Rh36PtSn23 (#146) / r²SCAN / cell volume per atom: 17.7 Å³ per atom
Hf3Pd4Zn4 (#71) / r²SCAN / cell volume per atom: 16.1 Å³ per atom
Fr2SiF6 (#225) / r²SCAN / cell volume per atom: 20.8 Å³ per atom
K3In2Sb3 (#63) / r2SCAN+rVV10 / cell volume per atom: 34.3 Å³ per atom
Ti4Pd15Au (#123) / r²SCAN / cell volume per atom: 14.9 Å³ per atom
CsK2MnH6 (#139) / r²SCAN / cell volume per atom: 15.9 Å³ per atom
iron (Fe) (#225), external pressure of 2.5 GPa / PET-OMAD-S (machine-learned potential) / cell volume per atom: 9.8 Å³ per atom [observed: Fe (Fm-3m) at ambient pressure: volume = 11.58 Å³/atom (diffraction)]
Sc6PtSe5 (C2/m) / PET-MAD-S 1.6 (machine-learned potential) / cell volume per atom: 21.1 Å³ per atom
SrMgZn4 (#216) / r²SCAN / cell volume per atom: 19.3 Å³ per atom
C15 YFe2 (Fd-3m) / r²SCAN / cell volume per atom: 16.6 Å³ per atom
bismuth indate (BiInO3) (#15) / r²SCAN / cell volume per atom: 14.7 Å³ per atom [observed: BiInO3 (Pna21): volume = 13.99 Å³/atom (diffraction)]
Ti3Rh2Pd (#123) / r²SCAN / cell volume per atom: 15.1 Å³ per atom
UO2Cl (Cmcm) / r2SCAN+rVV10 / cell volume per atom: 19.1 Å³ per atom
Sn2GeSi (#25), (001)-plane biaxial strain: -0.75% / AM05 / cell volume per atom: 27.7 Å³ per atom
Rh2AgSn (#225) / LDA / cell volume per atom: 15.2 Å³ per atom
Cd2Si2AsSb3 (#5) / r2SCAN+rVV10 / cell volume per atom: 28.2 Å³ per atom